[optB88-vdW] tetragonal GeO2, (110) biaxial strain, ε = -0.75%: theoretical E_gap = 0.74 eV [experiment: unstrained GeO2 (rutile, P42/mnm): band gap = 4.68 eV (10 K, optical absorption)]
[r2SCAN + SOC] VFe4AlSi2 (R-3m), p-type transport (remark: The undoped crystal's own electrons and holes change the coefficient by 10 μV/K or more up to 10¹⁸ per cm³ at 600 K and up to 10¹⁹ at 900 K, and the second set's often at heavier doping and lower temperature too. Those values hang on the gap, and on giving electrons and holes the same relaxation time): Seebeck coefficient (1e+18 cm⁻³ doping, 900 K) = 313 μV K⁻¹, Seebeck coefficient (1e+19 cm⁻³ doping, 900 K) = 345 μV K⁻¹, Seebeck coefficient (1e+20 cm⁻³ doping, 900 K) = 318 μV K⁻¹, Seebeck coefficient (1e+21 cm⁻³ doping, 900 K) = 163 μV K⁻¹
[r2SCAN with HSE06 band edges] Sc3GaO6 (R-3), magnesium-for-scandium substitution (MgSc) (remark: further charges may be stable): number of unpaired spins in charge state +2 = 1, number of unpaired spins in charge state 0 = 1, number of unpaired spins in charge state -1 = 0.00
[r2SCAN] Sc8P3Se4S (R-3m): ratio of absorption cross-section to particle volume for a small sphere suspended in water at wavelengths of 400 to 700 nm = 15 μm²/μm³, ratio of absorption cross-section to particle volume for a small sphere suspended in water at wavelengths of 700 to 1350 nm = 18 μm²/μm³
[r2SCAN] KCaCoH6 (F-43m): atomic volume = 10.8 Å³/atom
[r2SCAN] Ba3Y2Cu2PtO10 (C2/m): net magnetic moment μ = 0.00 μB/atom
[r2SCAN] Hf2Pd3Cu (P4mm): bulk modulus B_0 = 168 GPa
[r2SCAN] Tl2Rh2US6 (C2/m): atomic volume = 23.2 Å³/atom
[r2SCAN with HSE06 band edges] Cu2CdGeTeS3 (Cm), Ge vacancy: ZPL (e⁻ capture at q = +2) = 0.65 eV, Franck-Condon shift d_FC for capture of an electron by a center of charge +2 = 0.38 eV, average vibrational quantum for electron capture by a centre of charge +2 = 23 meV, lower bound on the HR factor for electron capture at charge +2 = 17.0, classical barrier height E_b for radiationless electron capture at defect charge +2 = 0.05 eV
[PBEsol] Cd3Be2Se4Te (Imm2): atomic volume = 23.8 Å³/atom
[r2SCAN+rVV10] Na4TiSe4 (C2/c): ΔE_hull = 0.0 meV per atom, cohesive energy per atom = 3.58 eV per atom, volumetric mass density = 3.39 g cm⁻³
[r2SCAN+rVV10] Sc4MnCo6Si (P-3m1): enthalpy of formation = -0.31 eV per atom